Task: estimate the WC result for B3 AlP (biaxial ε∥ = +1.6%, (110) plane) (remark: without LO-TO splitting).
Answer: top optical phonon 426 cm⁻¹
As measured, unstrained AlP (zincblende, F-43m) has a zone-centre TO phonon of 54.62 meV (300 K).

Task: estimate the SevenNet-0 (machine-learned potential) result for TaWMoAs3 [P3m1, No. 156] (remark: without LO-TO splitting).
Answer: top optical phonon 253 cm⁻¹

Task: estimate the PBEsol result for 3C-SiC (-2% strain applied along the [110] axis) (remark: without LO-TO splitting).
Answer: top optical phonon 807 cm⁻¹
In the lab, unstrained SiC (3C (zinc blende), F-43m) shows a highest zone-centre phonon of 797.5 cm⁻¹ (292 K, FTIR reflectance).

Q: What does PET-OMat-S (machine-learned potential) give for NiY2SnS6 [P-6m2, No. 187] (remark: without LO-TO splitting)?
A: The top optical phonon is 402 cm⁻¹.

Task: estimate the r²SCAN result for hexagonal WC [P-6m2] (+1.5% biaxial strain in the (10-10) plane) (remark: without LO-TO splitting).
Answer: top optical phonon 604 cm⁻¹

Task: estimate the PBEsol result for YScAl2N4 [P4mm, No. 99] (remark: without LO-TO splitting).
Answer: top optical phonon 802 cm⁻¹

Q: What does PBEsol give for rhombohedral Al4C3 [R-3m] (at 2 GPa) (remark: without LO-TO splitting)?
A: The top optical phonon is 868 cm⁻¹.
Measurements on Al4C3 (R-3m) find a highest zone-centre phonon of 864 cm⁻¹ (the highest of six Raman-active modes, at room temperature, by Raman spectroscopy, on a powder).

Task: estimate the r²SCAN result for B1 TaC (P = 15 GPa) (remark: without LO-TO splitting).
Answer: top optical phonon 586 cm⁻¹